DFT results

LaIrSi3 in I4mm, tetragonal by PBEsol, quasi-harmonic to first order, at constant pressure, with the electrons' part, if any => constant-pressure heat capacity at 300 K calculated with PBEsol 114.5 J/(mol K); vs measured: heat capacity = 106 J/(mol K) (BaNiSn3-type tetragonal, ceramic, 300 K, relaxation calorimetry)
NbBeB in I41md, tetragonal by PBEsol, quasi-harmonic to first order, at constant pressure => constant-pressure heat capacity at 300 K calculated with PBEsol 48.6 J/(mol K)
Zr3Si2 in P4/mbm, tetragonal by PBEsol, quasi-harmonic to first order, at constant pressure, with the electrons' part, if any => constant-pressure heat capacity at 300 K calculated with PBEsol 115.5 J/(mol K)
Ti2BN in Cmcm by PBEsol, quasi-harmonic to first order, at constant pressure => constant-pressure heat capacity at 300 K calculated with PBEsol 71.6 J/(mol K)
NdOs2B2 in Fddd by PBEsol, quasi-harmonic to first order, at constant pressure => constant-pressure heat capacity at 300 K calculated with PBEsol 102.5 J/(mol K)
Y2PaNH4 in R3m by PBEsol, quasi-harmonic to first order, at constant pressure => constant-pressure heat capacity at 300 K calculated with PBEsol 112.0 J/(mol K)
YB2C2 in P4/mbm by PBEsol, quasi-harmonic to first order, at constant pressure, with the electrons' part, if any => constant-pressure heat capacity at 300 K calculated with PBEsol 72.0 J/(mol K)
AlSiCN in P3m1, trigonal by PBEsol, quasi-harmonic to first order, at constant pressure, with the electrons' part, if any => constant-pressure heat capacity at 300 K calculated with PBEsol 58.4 J/(mol K)
CaPd3P in Aea2, orthorhombic by PBEsol, quasi-harmonic to first order, at constant pressure, with the electrons' part, if any => constant-pressure heat capacity at 300 K calculated with PBEsol 119.5 J/(mol K)
Mg3Ru2 in P4132, cubic by PBEsol, quasi-harmonic to first order, at constant pressure, with the electrons' part, if any => constant-pressure heat capacity at 300 K calculated with PBEsol 117.0 J/(mol K)
BaAg2GeS4 in I-42m by PBEsol, quasi-harmonic to first order, at constant pressure => constant-pressure heat capacity at 300 K calculated with PBEsol 187.2 J/(mol K)
NaAlS2 in R-3m by PBEsol, quasi-harmonic to first order, at constant pressure, with the electrons' part, if any => constant-pressure heat capacity at 300 K calculated with PBEsol 91.2 J/(mol K)
NaAuSn in Pnma, orthorhombic by PBEsol, quasi-harmonic to first order, at constant pressure, with the electrons' part, if any => constant-pressure heat capacity at 300 K calculated with PBEsol 75.6 J/(mol K)
PrThB4C4 in P4/m, tetragonal by PBEsol, quasi-harmonic to first order, at constant pressure => constant-pressure heat capacity at 300 K calculated with PBEsol 148 J/(mol K)
Nb5Si3C in P63/mcm, hexagonal by PBEsol, quasi-harmonic to first order, at constant pressure, with the electrons' part, if any => constant-pressure heat capacity at 300 K calculated with PBEsol 195.3 J/(mol K)
V3Ni12Rh8B6 in Fm-3m by PBEsol, quasi-harmonic to first order, at constant pressure, with the electrons' part, if any => constant-pressure heat capacity at 300 K calculated with PBEsol 647 J/(mol K)
ThB6 in Pm-3m, cubic by PBEsol, quasi-harmonic to first order, at constant pressure, with the electrons' part, if any => constant-pressure heat capacity at 300 K calculated with PBEsol 99.4 J/(mol K)
In4Sb3Te in P-43m by PBEsol, quasi-harmonic to first order, at constant pressure, with the electrons' part, if any => constant-pressure heat capacity at 300 K calculated with PBEsol 196.0 J/(mol K)
NaPdIn4 in Pmma, orthorhombic by PBEsol, quasi-harmonic to first order, at constant pressure, with the electrons' part, if any => constant-pressure heat capacity at 300 K calculated with PBEsol 153.0 J/(mol K)
Ni3Si7P10 in Pmm2, orthorhombic by PBEsol, quasi-harmonic to first order, at constant pressure, with the electrons' part, if any => constant-pressure heat capacity at 300 K calculated with PBEsol 414 J/(mol K)
Ho2InGe2 in P4/mbm, tetragonal by PBEsol, quasi-harmonic to first order, at constant pressure, with the electrons' part, if any => constant-pressure heat capacity at 300 K calculated with PBEsol 125.5 J/(mol K)
NbW3 in P4/mmm, tetragonal by PBEsol, quasi-harmonic to first order, at constant pressure => constant-pressure heat capacity at 300 K calculated with PBEsol 95.6 J/(mol K)
Mg2Pd5CdPb2 in R3m, rhombohedral by PBEsol, quasi-harmonic to first order, at constant pressure, with the electrons' part, if any => constant-pressure heat capacity at 300 K calculated with PBEsol 254 J/(mol K)
MgAgAs-type TiPtGe by PBEsol, quasi-harmonic to first order, at constant pressure, with the electrons' part, if any => constant-pressure heat capacity at 300 K calculated with PBEsol 69.9 J/(mol K)